AlC2H6TeBr3 (Pbcm, Z = 4, 100 K, diffraction) by measurement -> unit cell volume 943 Å³
LaTe (Fm-3m, 8 atoms per cell, diffraction) by measurement -> unit cell volume 267 Å³
Ni3V2O8 (Cmce, 52 atoms per cell, powder, 299 K, X-ray diffraction) by measurement -> unit cell volume 556 Å³
UTl2Ag2Se4 (C2/m, 18 atoms per cell, 100 K, diffraction) by measurement -> unit cell volume 462 Å³
Al2Er3 (P42/mnm, 20 atoms per cell) by measurement -> unit cell volume 496 Å³
Co3O4 (Fd-3m, Z = 8, diffraction) by measurement -> unit cell volume 525 Å³
P3Pd7 (R3, hexagonal axes, 60 atoms per cell, diffraction) by measurement -> unit cell volume 876 Å³
Ag3CuS2 (jalpaite, I41/amd, Z = 8) by measurement -> unit cell volume 881 Å³
WCl6 (α, R-3, hexagonal axes, Z = 3) by measurement -> unit cell volume 535 Å³
Hf3As (C2/c, Z = 16, diffraction) by measurement -> unit cell volume 1270 Å³
Ga2P3H11O13 (P21, Z = 2, 293 K, diffraction) by measurement -> unit cell volume 580 Å³
AlTlF4 (P4/mmm, Z = 1, diffraction) by measurement -> unit cell volume 85 Å³